CrSi2-type HfSn2 by r2SCAN -> shear modulus G 63 GPa, elastic modulus 157 GPa
AgPdInO4 (Imma), at 300 K by r2SCAN -> a-axis lattice thermal conductivity of a single 100 nm grain 4.1 W/mK, lattice thermal conductivity along the b axis within a single 100 nm grain 3.1 W/mK, c-axis lattice thermal conductivity of a single 100 nm grain 2.2 W/mK
orthorhombic HfRhP (Pnma, No. 62) by HSE06 -> calculated energy gap including spin-orbit interaction 0.00 eV
trigonal diammonium hexafluorotitanate ((NH4)2TiF6) (P-3m1, No. 164) by r2SCAN+rVV10 -> mean atomic volume 8.0 Å³ per atom; vs measured: volume = 8.39 Å³/atom (diffraction)
monoclinic ScPt2Si3 (C2/m, No. 12) by r2SCAN -> avg. Im ε_inter for λ from 800 to 2500 nm 24
monoclinic Y6SiP2S3 (C2/m, No. 12) by r2SCAN -> bulk modulus B0 87 GPa
orthorhombic Ba3Ag4As4 (Immm, No. 71) by r2SCAN+rVV10 -> unscreened Drude ħω_p 1.51 eV, smallest principal value of unscreened ħω_p 0.27 eV, lowest volume plasmon energy Ep 11.53 eV, solar-weighted absorptance of an optically thick sample 61 %, daylight transmittance of a 10 nm film 31 %, energy width ΔE of the hyperbolic window 0.11 eV
monoclinic titanium(IV) sulfite (Ti(SO3)2) (P2_1/c, No. 14) by r2SCAN+U -> E above hull 62 meV atom⁻¹, density 2.90 g/cm^3